Simulation summary

Q: What does r2SCAN+rVV10 give for C16H18N2O3 (P2_1)?
A: The energy above hull (E_hull) is 166 meV per atom, the cohesive energy is 4.91 eV per atom and the density is 1.42 g cm⁻³.

Task: estimate the r2SCAN result for Bi4Cu4Se9 (Pnma).
Answer: energy above hull (E_hull) 27 meV per atom, cohesive energy 3.10 eV per atom, density 7.20 g cm⁻³ and heat of formation with spin-orbit effects included -0.254 eV per atom

Task: estimate the r2SCAN+rVV10 result for C26H48Cl2P2Pd (P1).
Answer: energy above hull (E_hull) 45 meV per atom, cohesive energy 4.34 eV per atom and density 1.50 g cm⁻³

Task: estimate the r2SCAN+U result for PuKBr6 (R-3).
Answer: energy above hull (E_hull) 107 meV per atom and density 4.18 g cm⁻³

Task: estimate the r2SCAN+U result for CrMgSi2O6 (P2_1/c).
Answer: energy above hull (E_hull) 74 meV per atom and density 3.45 g cm⁻³

Task: estimate the r2SCAN result for Li2Ba2UN4 (C2/m).
Answer: energy above hull (E_hull) 32 meV per atom, cohesive energy 4.57 eV per atom, density 7.28 g cm⁻³ and heat of formation with spin-orbit effects included -1.054 eV per atom

Q: What does r2SCAN+U give for IrFeLi4O6 (C2)?
A: The energy above hull (E_hull) is 18 meV per atom, the density is 5.73 g cm⁻³ and the heat of formation with spin-orbit effects included is -1.797 eV per atom.

Task: estimate the r2SCAN result for RhLaBa2 (R3m).
Answer: energy above hull (E_hull) 94 meV per atom, cohesive energy 3.67 eV per atom and density 4.85 g cm⁻³

Q: What does r2SCAN give for GdBa4SbO8 (Cmmm)?
A: The energy above hull (E_hull) is 0.0 meV per atom, the cohesive energy is 5.55 eV per atom, the density is 6.55 g cm⁻³ and the heat of formation with spin-orbit effects included is -2.869 eV per atom.

Task: estimate the r2SCAN+rVV10 result for YEr3Na4Se8 (R-3m).
Answer: energy above hull (E_hull) 0.0 meV per atom and density 5.52 g cm⁻³

Task: estimate the r2SCAN+rVV10 result for Ag2WSe4 (I-42m).
Answer: energy above hull (E_hull) 94 meV per atom, cohesive energy 3.88 eV per atom, density 6.38 g cm⁻³ and heat of formation with spin-orbit effects included -0.223 eV per atom

Task: estimate the r2SCAN+rVV10 result for CH8BN (Pnma).
Answer: energy above hull (E_hull) 132 meV per atom, cohesive energy 3.65 eV per atom and density 0.89 g cm⁻³

Q: What does r2SCAN give for PuPmO4 (R-3m) (remark: 4f levels left out)?
A: The energy above hull (E_hull) is 0.0 meV per atom, the density is 9.49 g cm⁻³ and the non-4f contribution to the total magnetic moment is 3 μB per formula unit.

Q: What does r2SCAN+rVV10 give for C4H10N4O2 (P2_1/c)?
A: The energy above hull (E_hull) is 267 meV per atom, the cohesive energy is 4.19 eV per atom and the density is 1.57 g cm⁻³.

Q: What does r2SCAN+rVV10 give for Np2AgNa3Te6 (C2/m)?
A: The energy above hull (E_hull) is 69 meV per atom, the cohesive energy is 3.61 eV per atom, the density is 6.36 g cm⁻³ and the heat of formation with spin-orbit effects included is -0.982 eV per atom.

Task: estimate the r2SCAN result for K2BiWO8P (Ibca).
Answer: energy above hull (E_hull) 1 meV per atom, cohesive energy 5.19 eV per atom, density 4.81 g cm⁻³ and heat of formation with spin-orbit effects included -2.210 eV per atom

Q: What does r2SCAN+rVV10 give for Tl4IBr3 (Cmmm)?
A: The energy above hull (E_hull) is 36 meV per atom, the cohesive energy is 2.78 eV per atom, the density is 6.56 g cm⁻³ and the heat of formation with spin-orbit effects included is -0.777 eV per atom.

Q: What does r2SCAN+U give for V2TiSr3O9 (C2)?
A: The energy above hull (E_hull) is 1 meV per atom and the density is 5.28 g cm⁻³.

Q: What does r2SCAN give for La2GeNbN5 (Cmc2_1)?
A: The energy above hull (E_hull) is 67 meV per atom, the cohesive energy is 5.83 eV per atom and the density is 6.83 g cm⁻³.

Task: estimate the r2SCAN result for Gd3B2O6F3 (C2/c).
Answer: energy above hull (E_hull) 16 meV per atom, cohesive energy 6.76 eV per atom and density 6.63 g cm⁻³
Experiment gives it a density of 6.628 g/cm³ (single crystal, 293 K, X-ray density, single-crystal X-ray diffraction).

Q: What does r2SCAN+U give for CrPaSiO6 (P-31c)?
A: The energy above hull (E_hull) is 321 meV per atom, the density is 7.08 g cm⁻³ and the heat of formation with spin-orbit effects included is -2.934 eV per atom.

Q: What does r2SCAN+rVV10 give for K2FrAt3 (P-3m1)?
A: The energy above hull (E_hull) is 26 meV per atom, the density is 5.01 g cm⁻³ and the heat of formation with spin-orbit effects included is -1.379 eV per atom.

Q: What does r2SCAN+U+rVV10 give for Na2VCl5 (C2/m)?
A: The energy above hull (E_hull) is 62 meV per atom and the density is 2.30 g cm⁻³.

Task: estimate the r2SCAN result for SnCa2S3 (P-3m1).
Answer: energy above hull (E_hull) 63 meV per atom, cohesive energy 4.46 eV per atom, density 3.42 g cm⁻³ and heat of formation with spin-orbit effects included -1.735 eV per atom

Q: What does r2SCAN give for GdLiS2 (I4_1/amd)?
A: The energy above hull (E_hull) is 0.0 meV per atom, the cohesive energy is 4.95 eV per atom and the density is 4.47 g cm⁻³.

Q: What does r2SCAN+U+rVV10 give for BiW2O2Cl8 (P-1)?
A: The energy above hull (E_hull) is 22 meV per atom and the density is 4.65 g cm⁻³.

Q: What does r2SCAN+rVV10 give for ThRb2Br5Cl (I4mm)?
A: The energy above hull (E_hull) is 40 meV per atom, the cohesive energy is 3.94 eV per atom, the density is 4.30 g cm⁻³ and the heat of formation with spin-orbit effects included is -2.082 eV per atom.

Task: estimate the r2SCAN result for YTaO4 (yttrium orthotantalate) (Cmc2_1).
Answer: energy above hull (E_hull) 89 meV per atom, cohesive energy 7.38 eV per atom, density 7.05 g cm⁻³ and heat of formation with spin-orbit effects included -3.472 eV per atom
Experimentally, YTaO4 (M' monoclinic, P2/c) has a formation enthalpy of -2067 kJ/mol (powder, 298 K, oxide melt solution calorimetry with literature oxide enthalpies). Experimentally, YTaO4 (phase not stated) has a density of 7.5 g/cm³ (Nb-activated phosphor).

Task: estimate the r2SCAN result for RhPO4 (rhodium orthophosphate) (Imma).
Answer: energy above hull (E_hull) 0.0 meV per atom, cohesive energy 5.09 eV per atom and density 4.48 g cm⁻³

Q: What does r2SCAN give for Rb4PbO3 (Pbca)?
A: The energy above hull (E_hull) is 0.0 meV per atom, the cohesive energy is 3.10 eV per atom, the density is 4.95 g cm⁻³ and the heat of formation with spin-orbit effects included is -1.288 eV per atom.

Task: estimate the r2SCAN+U result for FeTe6O13 (P-1).
Answer: energy above hull (E_hull) 2 meV per atom, density 5.88 g cm⁻³ and heat of formation with spin-orbit effects included -1.191 eV per atom

Task: estimate the r2SCAN+U result for InCoNaF6 (P-31c).
Answer: energy above hull (E_hull) 23 meV per atom and density 4.23 g cm⁻³